monoclinic GaZnAuAg$_{2}$ (No. 11) was studied in DFT-r2SCAN, where its convex hull distance ΔE$_{hull}$ equals 72 meV per atom, its cohesive energy per atom equals 2.75 eV atom⁻¹, its electronic density of states at the Fermi level N(E$_{F}$) equals 0.27 per eV per atom, its bare electronic specific heat coefficient γ equals 3.20 mJ/(mol K²), its calculated density equals 11.09 g/cc and its spin-orbit-corrected formation energy per atom equals -0.063 eV atom⁻¹.
hexagonal Bi$_{2}$CoSc$_{6}$ (No. 189) was studied in DFT-r2SCAN, where its convex hull distance ΔE$_{hull}$ equals 8 meV per atom, its cohesive energy per atom equals 4.22 eV atom⁻¹, its electronic density of states at the Fermi level N(E$_{F}$) equals 0.60 per eV per atom, its bare electronic specific heat coefficient γ equals 12.69 mJ/(mol K²), its calculated density equals 6.04 g/cc and its spin-orbit-corrected formation energy per atom equals -0.482 eV atom⁻¹.
Within DFT-r2SCAN, hexagonal In$_{2}$CoMg$_{6}$ (No. 189) is found to have a convex hull distance ΔE$_{hull}$ of 74 meV per atom, a cohesive energy per atom of 2.22 eV atom⁻¹, an electronic density of states at the Fermi level N(E$_{F}$) of 0.38 per eV per atom, a bare electronic specific heat coefficient γ of 8.01 mJ/(mol K²) and a calculated density of 3.87 g/cc.
Sr2InGa3Al4 (P-4m2) was studied in DFT-r2SCAN, where its convex hull distance ΔE$_{hull}$ equals 45 meV per atom, its cohesive energy per atom equals 3.26 eV atom⁻¹, its electronic density of states at the Fermi level N(E$_{F}$) equals 0.23 per eV per atom, its bare electronic specific heat coefficient γ equals 5.3 mJ/(mol K²) and its calculated density equals 4.54 g/cc.
hexagonal MnLa$_{4}$OSe$_{6}$ (No. 186) was studied in DFT-r2SCAN, where its volume V at T = 300 K equals 25.06 Å3/atom, its ρ(300 K) equals 6.08 g/cc, its bulk modulus without zero-point or thermal effects equals 68 GPa, its B(0 K) equals 67 GPa, its B(300 K) equals 64 GPa and its constant-pressure heat capacity at 300 K equals 293 J/(mol K). Experimentally, MnLa4OSe6 (P63mc) has a volume of 24.31 Å³/atom (diffraction).
rhombohedral Zn$_{3}$V (No. 166) was studied in DFT-r2SCAN, where its convex hull distance ΔE$_{hull}$ equals 51 meV per atom, its cohesive energy per atom equals 2.33 eV atom⁻¹, its electronic density of states at the Fermi level N(E$_{F}$) equals 0.28 per eV per atom, its bare electronic specific heat coefficient γ equals 2.60 mJ/(mol K²) and its calculated density equals 7.38 g/cc.
orthorhombic LaCaNa$_{2}$F$_{8}$ (No. 47) was studied in DFT-r2SCAN, where its convex hull distance ΔE$_{hull}$ equals 69 meV per atom, its cohesive energy per atom equals 4.75 eV atom⁻¹, its electronic density of states at the Fermi level N(E$_{F}$) equals 0.33 per eV per atom, its bare electronic specific heat coefficient γ equals 9.4 mJ/(mol K²) and its calculated density equals 3.69 g/cc.
non-crystalline Si$_{0.535}$C$_{0.296}$N$_{0.169}$:H (29 at.% H, mass density 2.510 g cm⁻³) was studied in r2SCAN+rVV10 (remark: a learned potential made the glass), where its S$_{vib}$(300 K) equals 1.073 k_B per atom and its zero-point energy equals 141 meV per atom.
SrY2Zr6N9 (C2/m) (element: Sr) was studied in r2SCAN, harmonic, at constant volume, where its C$_{v}$ (r2SCAN, harmonic, T = 298 K) equals 362 J/(mol K).
Within PBEsol+DMFT, a film, in (111) orientation, of In$_{2}$Ti$_{6}$N (slab thickness of about 10 Å, indexed in the ordered cell, In atoms nearest the surface replaced with Sc) is found to have a γ$_{el}$ of 51.426 mJ/(mol K²).
cubic Zn$_{4}$VNb (No. 216) was studied in DFT-r2SCAN, where its convex hull distance ΔE$_{hull}$ equals 60 meV per atom, its cohesive energy per atom equals 2.95 eV atom⁻¹, its electronic density of states at the Fermi level N(E$_{F}$) equals 0.80 per eV per atom, its bare electronic specific heat coefficient γ equals 11.22 mJ/(mol K²) and its calculated density equals 7.87 g/cc.
Within DFT-r2SCAN, orthorhombic Ga$_{2}$Be$_{3}$Nb$_{3}$ (No. 63) is found to have a convex hull distance ΔE$_{hull}$ of 18 meV per atom, a cohesive energy per atom of 4.91 eV atom⁻¹, an electronic density of states at the Fermi level N(E$_{F}$) of 0.28 per eV per atom, a bare electronic specific heat coefficient γ of 5.28 mJ/(mol K²) and a calculated density of 6.89 g/cc.